| formula | space group | case | theory | E_form [eV atom⁻¹] | measured |
|---|---|---|---|---|---|
| Ni₃Fe₃Si₂ | #160 | - | DFT (r2SCAN) | -0.31 | - |
| Ga₂KGe₂ | #139 | - | r²SCAN+rVV10 | -0.15 | - |
| AlSb | #216 | - | DFT-PBEsol | -0.11 | formation enthalpy -0.26 eV/atom (cubic, 298 K) |
| In(OH)₂F·H₂O | #7 | - | r²SCAN+rVV10 | -1.52 | - |
| Sn₃Cu₂Mg₃ | #65 | - | DFT (r2SCAN) | -0.07 | - |
| CrKRbCl₄ | #4 | - | r²SCAN+rVV10 | -1.94 | - |
| LaSbO₄ | #36 | - | DFT (r2SCAN) | -2.57 | - |
| CuRu | #187 | - | DFT (LDA) | 0.35 | - |
| Ni₂SbTe₂ | #160 | - | r²SCAN+rVV10 | -0.28 | - |
| Sc₈O₁₁ | #2 | - | DFT (r2SCAN) | -3.69 | - |
| RhTi₂H₂ | #139 | - | DFT (r2SCAN) | -0.62 | - |
| YB2Se | I4/mmm | - | DFT-PBE | -0.67 | - |
| ordered Li₂Se₀.₅S₀.₅ | #166 | superlattice with a 1 + 1 repeat | DFT (r2SCAN) | -1.47 | - |
| MgH₅B | #24 | - | DFT (r2SCAN) | -0.23 | - |
| Al₂NP | #166 | - | DFT-PBE | -0.45 | - |
| LuAsO₄ | #63 | - | DFT (r2SCAN) | -2.46 | - |
| BiLaSr₂O₆ | #4 | - | DFT-PBE | -2.35 | - |
| NiNdBN | #129 | - | DFT (r2SCAN) | -1.07 | - |
| LuLi₃O₃ | #15 | - | HSEsol | -2.58 | - |
| MoEuBa₂O₆ | #225 | - | DFT (r2SCAN) | -2.91 | - |
| B2 PdCu | Pm-3m | - | DFT-PBE | -0.12 | formation enthalpy -25.3 kJ/mol |
| TiLu₃H₈ | #221 | - | DFT-PBEsol | -0.69 | - |
| NiCo₂Si₆ | #164 | - | PET-OMat-S (machine-learned potential) | -0.44 | - |
| RhSiTe₃ | #148 | - | r²SCAN+rVV10 | -0.32 | - |
| UGeO₄ | #141 | - | DFT (r2SCAN) | -2.74 | - |
| Re₄B₃ | #62 | - | DFT (r2SCAN) | -0.01 | - |
| CaSr₂Li₃As₃ | #187 | - | DFT (r2SCAN) | -1.16 | - |
| Sm₃CaN | #221 | - | DFT (r2SCAN) | -0.52 | - |
| VMnO₃-I | - | - | r²SCAN+U | -2.33 | - |
| Co₂MnScSi₂ | #11 | - | DFT (r2SCAN) | -0.60 | - |
| LiRhO2 | Fd-3m | - | DFT (r2SCAN) | -1.42 | - |
| WS₂ | #166 | - | r²SCAN+D4 | -0.91 | WS2 (hexagonal, P63/mmc): formation enthalpy -259.4 kJ/mol (298 K) |